Calculated properties

Within r²SCAN+rVV10, ilmenite-type magnesium metagermanate is found to have a computed least direct gap of 5.02 eV. In the lab, MgGeO3 (Pbca) shows an optical gap of 5.68 eV (polycrystal, 295 K, diffuse reflectance).